When wurtzite BeTe is calculated with PET-OMAD-S (machine-learned potential) (remark: without LO-TO splitting), the ω_max(Γ) is 512 cm-1. In the lab, BeTe (F-43m) shows a highest zone-centre phonon of 461 cm⁻¹ (film, Raman scattering). When F₁₂Mn₂Pd₂Rb₃ (space group Pmm2, #25) is calculated with r2SCAN+U (remark: the magnetic order is undecided), the net magnetization is 0.5 Bohr magnetons per atom. We ran PET-OMat-S (machine-learned potential) on GeLiY (space group P6₃mc, #186) and found that its arithmetic mean of the Voigt and Reuss shear moduli is 53.01 GPa, its VRH-averaged elastic modulus E is 123.8 GPa, its elastic stiffness coefficient c11 is 134.6 GPa, its elastic stiffness coefficient c12 is 26.24 GPa, its elastic stiffness coefficient c13 is 32.11 GPa and its elastic stiffness coefficient c33 is 109.8 GPa. We ran r2SCAN+rVV10 on Lu6MoSb2 (space group P-62m) and found that its formation energy is -0.6 eV atom⁻¹.